Calculated properties

Formula & Symmetry & Theory & Cell volume per atom [A^3/atom] & experiment \\
\hline
Y$_{2}$CSe & R$\bar{3}$m, #166 & r2SCAN meta-GGA & 20.2 & - \\
RuNi$_{2}$Hf$_{3}$ & P4/mmm, #123 & r2SCAN meta-GGA & 16.2 & - \\
ordered In$_{0.5}$Al$_{0.5}$P & P$\bar{4}$m2, #115 & GGA-PBEsol & 22.8 & - \\
LaPt2Si2 & P4/nmm & r2SCAN meta-GGA & 18.3 & - \\
ordered In$_{2}$S$_{2.5}$Te$_{0.5}$ & C2/m, #12 & GGA-PBEsol & 24.2 & - \\
TiFe$_{2}$MnO$_{6}$ & R3, #146 & r²SCAN+U & 10.5 & - \\
SnBa$_{6}$S$_{8}$ & Fm$\bar{3}$m, #225 & PET-MAD-S 1.6 (machine-learned potential) & 33.5 & - \\
InNaRb$_{2}$I$_{2}$Cl$_{2}$ & P2/m, #10 & PET-MAD-S 1.6 (machine-learned potential) & 38.2 & - \\
M'-type TaYO$_{4}$ & - & r2SCAN meta-GGA & 12.3 & volume = 12.22 Å³/atom (diffraction) \\
SnIn$_{2}$CaN$_{4}$ & I$\bar{4}$2m, #121 & r2SCAN meta-GGA & 16.0 & - \\
NbTeSe & R3m, #160 & r2SCAN meta-GGA & 26.0 & - \\
Ag$_{4}$Nb & C2/m, #12 & PET-OMat-S (machine-learned potential) & 17.8 & - \\